Simulation summary

Calculations on KMoF4 (space group Immm) with PBE yield a heat of formation of -2.5 eV/atom.

Calculations on CaC2 (space group I4/mmm) with GW (G₀W₀@PBE) yield a calculated band-gap energy of 3.0 eV.

With AM05, we obtain for Pb4IBr7 (space group Cm) an orientationally averaged effective hole mass (harmonic average) of 1.371 m_0.

With PBEsol, with HSE06's band energies, we obtain for Mg2Al2Se4S (space group P-3m1) a momentum relaxation time τm for holes of 13 fs, a μp along the axis of maximum hole mobility, from full matrix elements of 39 cm²/(V s), a hole density-of-states effective mass (HSE06 bands) of 1.18 m_0, a hole mobility μh along the tetragonal, trigonal or hexagonal c axis of 0 cm²/(V s), a p-type Seebeck coefficient magnitude predicted by that model for 10¹⁸ carriers/cm³ of 430 μV/K and a weighted hole mobility μ(m*_DOS/me)^(3/2) of 33 cm²/(V s).

With PBEsol, we obtain for Ba2IrPt2 (space group Cmce) a heat of formation of -0.5 eV/atom.

With DD-r2SCANH, we obtain for NaBF4 (space group P-4) a calculated band-gap energy of 15.1 eV.

Calculations on NaHfOsH6 (space group F-43m) with HSE06 yield a calculated band-gap energy of 0.0 eV.

With PBE+D3(BJ), we obtain for RbO3F (space group R3m) a calculated band-gap energy of 2.3 eV.

Calculations on YPd (space group Pm-3m) with r²SCAN yield a cell volume per atom of 21 Å³ per atom.

Calculations on AlGaF6 (space group R-3) with revTPSS yield a cell volume per atom of 11 Å³ per atom.

Calculations on BaCo2Ge2O7 (space group Cmcm) with r²SCAN yield a heat of formation of -1.9 eV/atom.

With r²SCAN, we obtain for U5BP2S2 (space group R-3m) a largest atomic magnetic moment of 2.27 μB and an absolute value of the spin polarization at EF of 26 %.

With PBEsol, we obtain for B1 ScAs (biaxial ε∥ = -2%, (001) plane) a mean density of states in a window of roughly ±0.2 eV centred on EF of 0.137 states/eV per atom, a direction-averaged Drude plasma frequency of 3.289 eV, a free-carrier plasma energy in the ab plane of 3.331 eV, a c-axis unscreened plasma energy of 3.202 eV, an orientation-averaged ρλ product of 34.79 10⁻¹⁶ Ω m² and an in-plane ρλ product of 33.93 10⁻¹⁶ Ω m².

Calculations on CdI2-type PdTe2 ((0001) plane strained biaxially by +2.4%, remaining dimensions unchanged) with PBE yield a lowest zone-center optical phonon frequency (negative if imaginary) of 73.36 cm⁻¹.

With rVV10, we obtain for a neutral germanium monovacancy (V_Ge) in MgGe2Br6 (space group P-3m1) (supercell of 36 atoms) an average outward displacement of the defect's nearest neighbors of -0.038 angstrom and a largest displacement magnitude among host-lattice atoms of 0.333 angstrom.

With r²SCAN, we obtain for SrCaCuO3 (space group Imm2) a heat of formation of -2.3 eV/atom.

Calculations on corundum-type Ti2O3 (space group R-3c) with r²SCAN yield an energy above the lowest-energy combination of other phases of -22 meV per atom and an electronic DOS g(EF) of 0.21 per eV per atom.

With HSE06, we obtain for ZnPtF6 (space group R-3) a calculated band-gap energy of 4.4 eV.

With PBEsol, we obtain for MgCd3Te4 (space group Cm) a cell volume per atom of 34 Å³ per atom.

Calculations on NaFeCl4 (space group P21/c) with r2SCAN+U+rVV10 yield a magnetic moment per atom of 0.0 μ_B/atom.

With PBE, we obtain for zinc blende BP (at 20 GPa) a cell volume per atom of 11 Å³ per atom. When BP (F-43m) at ambient pressure is measured, the volume is 11.68 Å³/atom (diffraction).

Calculations on Cs2BiReO6 (space group R3) with r²SCAN yield a magnetic moment per atom of 0.0 μ_B/atom.

Calculations on SbAsP2Se6 (space group P1) (no spin) with vdW-DF-cx yield a mass per unit volume of 4.90 g/cm^3.

With r²SCAN, we obtain for MgZn(SeO3)2 (space group P2_1/c) a mass per unit volume of 5.00 g/cm^3, an energy above the lowest-energy combination of other phases of 41 meV per atom and a cohesive energy (E_coh) of 3.98 eV/atom.